DFT results

Formula	Space group	System	Functional	Remark	Result	measured
tetragonal Hf4NiSi	P4/mcc	-	r2SCAN	-	electrons per atom (filled shells, Hf 5d) 3.1; band centre from the Fermi level (filled shells, Hf 5d) -1.74 eV; electrons per atom (filled shells, Ni 3d) 8.8; band centre from the Fermi level (filled shells, Ni 3d) -2.48 eV; electrons per atom (filled shells, Si 3p) 3.0; band centre from the Fermi level (filled shells, Si 3p) -3.29 eV	-
B1 InN	-	-1.6% biaxial strain in the (001) plane	SevenNet-l3i5 (machine-learned potential)	without LO-TO splitting	top optical phonon 325 cm-1	InN (F-43m): highest zone-centre phonon = 457 cm⁻¹ (film, Raman scattering)